Simulation summary

* Si2GeSn in Fmm2, -1.5% uniaxial strain along [010]: PBEsol mean atomic volume 25.1 Å³/atom
* NbO(PO$_{4}$) in P4/n, no. 85: r2SCAN+rVV10 mean atomic volume 11.8 Å³/atom; vs lab value: volume = 11.97 Å³/atom (diffraction)
* CuZn$_{3}$Te$_{3}$Br in R3m, no. 160: r2SCAN+rVV10 mean atomic volume 27.1 Å³/atom
* Li(NH$_{3}$)I in Cmc2$_{1}$, no. 36: rev-vdW-DF2 mean atomic volume 16.1 Å³/atom
* RbMnAs in P4/nmm, no. 129: r2SCAN mean atomic volume 26.8 Å³/atom; vs lab value: volume = 26.02 Å³/atom (diffraction)
* ScTiN in Imma, no. 74: r2SCAN mean atomic volume 14.3 Å³/atom
* K$_{2}$Sb$_{3}$ in Fmmm, no. 69: r2SCAN+rVV10 mean atomic volume 37.6 Å³/atom
* PdAuSn in I4/mmm, no. 139: PBE mean atomic volume 19.5 Å³/atom
* MnVMoO$_{6}$ in Pc, no. 7: r2SCAN mean atomic volume 10.4 Å³/atom
* AgLa$_{2}$O$_{4}$ in I4/mmm, no. 139: r2SCAN mean atomic volume 15.2 Å³/atom
* Ca$_{5}$Sb$_{2}$O$_{2}$ in Pbam, no. 55: r2SCAN mean atomic volume 23.3 Å³/atom
* LiMn$_{2}$GeN in P4/mmm, no. 123: r2SCAN mean atomic volume 12.1 Å³/atom
* HgF2 in Fm-3m, -2.4% uniaxial strain along [111]: MACE-MPA-0 (machine-learned potential) mean atomic volume 15.2 Å³/atom; vs lab value: unstrained HgF2 (Fm-3m): volume = 14.17 Å³/atom (diffraction)
* NaBaBN$_{2}$ in Aem2, no. 39: r2SCAN mean atomic volume 17.3 Å³/atom
* ZrSiO4 in I41/amd: PBEsol mean atomic volume 10.9 Å³/atom; vs lab value: volume = 10.95 Å³/atom (diffraction)
* hexagonal close-packed Re, -2.4% biaxial strain in the (0001) plane: PET-MAD-S 1.6 (machine-learned potential) mean atomic volume 14.2 Å³/atom; vs lab value: unstrained Re (P63/mmc): volume = 14.71 Å³/atom (diffraction)
* AgCd in Pm-3m, +1.2% uniaxial strain along [111]: LDA mean atomic volume 17.2 Å³/atom; vs lab value: unstrained AgCd (Pm-3m): volume = 18.46 Å³/atom (diffraction)
* MgCdO$_{2}$ in R-3m, no. 166: r2SCANh mean atomic volume 11.1 Å³/atom
* LaPd$_{3}$Pt$_{2}$ in Imm2, no. 44: r2SCAN mean atomic volume 18.1 Å³/atom
* ThCr2Si2-type BaRh$_{2}$As$_{2}$: r2SCAN mean atomic volume 21.4 Å³/atom
* Ti$_{3}$Ta$_{2}$Ga$_{2}$C$_{4}$ in R-3m, no. 166: r2SCAN mean atomic volume 12.7 Å³/atom
* Ca$_{2}$Po$_{5}$Te in P4/mmm, no. 123: r2SCAN mean atomic volume 36.2 Å³/atom
* Fe3NiSi4 in R3: r2SCAN mean atomic volume 10.8 Å³/atom
* RuNi$_{3}$Si$_{4}$ in Pm, no. 6: SevenNet-l3i5 (machine-learned potential) mean atomic volume 12.7 Å³/atom